At the HSE level, Sn2TaNbSe4 (P-6m2) shows a calculated band gap of 0.00 eV.
According to r2SCAN+D3(BJ), chalcopyrite copper indium disulfide (I4̄2d, No. 122) has a calculated band gap of 0.41 eV. When it is measured, the band gap is 1.55 eV (chalcopyrite, single crystal, optical absorption).
According to HSE, C₁₄H₁₂CdN₄O₅S₂ (C2/c, No. 15) has a calculated band gap of 3.32 eV.
According to HSE, Na₄Ag₃PbF₁₂ (Im3̄, No. 204) has a calculated band gap of 3.05 eV.
According to HSE, Pb2SnSiAs4 (I-4) (on the lattice of Cd2SnSiAs4) has a calculated band gap of 0.00 eV.
At the GGA-PBEsol level, the (010) Pd₃Te₂ surface (Ibam, No. 72) (16.4 Å thick) shows a calculated band gap of 0.00 eV.
At the HSE level, strontium hydride fluoride (SrHF) (P4/nmm, No. 129) shows a calculated band gap of 3.99 eV.
According to r²SCAN, SrZrNi₁₀ (Pmmm, No. 47) has a calculated band gap of 0.00 eV.
At the HSE level, RbTl₂SmBr₆ (R3, No. 146) (remark: 4f levels left out) shows a calculated band gap of 4.72 eV.
According to HSE, Sc₂GeSb (R3̄m, No. 166) (constrained to the Sc₂SnSb lattice) has a calculated band gap of 0.00 eV.
At the HSE level, Y₄MgCr₃O₁₂ (P1̄, No. 2) shows a calculated band gap of 1.67 eV.
According to HSE, Ba₂LaNbO₆ (C2/m, No. 12) has a calculated band gap of 4.62 eV.
At the HSE level, LaCrF₇ (P2₁/c, No. 14) shows a calculated band gap of 3.16 eV.
According to HSE, Tb3Fe5O12 (Ia-3d) (remark: 4f levels left out) has a calculated band gap of 3.17 eV.
According to HSEsol, Cu₂AlBSe₄ (I4̄, No. 82) (ε_[001] = +3%, uniaxial) has a calculated band gap of 2.67 eV.
At the HSE03 level, zinc-blende SiGe (F4̄3m, No. 216) (strained +3% in shear between [001] and [110]) shows a calculated band gap of 0.80 eV. In experiments on Si0.5Ge0.5 (alloy, amorphous), the optical gap is 1.45 eV (film, hydrogenated a-Si,Ge:H, about 50 at.% Ge, glow discharge, Tauc plot).
According to HSE, indium(II) sulfide (InS) (Immm, No. 71) has a calculated band gap of 2.23 eV. Experimentally, InS (Pnnm) has a band gap of 1.9 eV (single crystal, 300 K, optical measurements).
At the HSE level, Au₅PS₄Cl₂ (Cm, No. 8) shows a calculated band gap of 2.34 eV.
According to HISS, the (010) surface of Sr2AlGeAs (P21/m) (12.8 Å film) has a calculated band gap of 0.80 eV.
At the GGA-PBEsol level, elemental uranium (U) (Im3̄m, No. 229) shows a calculated band gap of 0.00 eV. As measured, U (Im-3m) has a band gap of 0 eV (γ (bcc), a metal, no gap).
According to RS-DDH, Cd₂MgBeS₂Se₂ (Pm, No. 6) has a calculated band gap of 3.11 eV.
At the r²SCAN level, HfZrPdCu (Amm2) shows a calculated band gap of 0.00 eV.
At the GGA-PBEsol level, CoPt3 (Pm-3m) (+0.75% uniaxial strain along [110]) shows a calculated band gap of 0.00 eV.
According to HSE, Cs6Cu2Si2PoTe7 (P21) has a calculated band gap of 2.07 eV.
At the HSE level, RbLaSiSe₄ (P2₁/m, No. 11) shows a calculated band gap of 2.89 eV.
According to HSE, Cu₃InSe₄ (I4̄2m, No. 121) has a calculated band gap of 0.00 eV.
At the HSE level, La₂PtSi₂Ge (Pmm2, No. 25) shows a calculated band gap of 0.00 eV.
At the HSE level, Pt₅ZnTe (P4/mmm, No. 123) shows a calculated band gap of 0.00 eV.
At the HSE level, the (10-11) surface of ilmenite-type ZnSnO3 (R-3) (17.5 Å film) shows a calculated band gap of 3.03 eV. In the lab, bulk ZnSnO3 (R-3) shows an optical gap of 3.7 eV (at an unstated temperature, by optical absorption).
According to HISS, the (112̄0) InAl₄As₄Sb surface (R3m, No. 160) (8.3 Å thick) has a calculated band gap of 1.86 eV.
According to HSE, K₃Y₂BiS₆ (C2/m, No. 12) has a calculated band gap of 3.57 eV.
At the B3LYP level, Li5Al3B2Te10 (I-42d) shows a calculated band gap of 3.24 eV.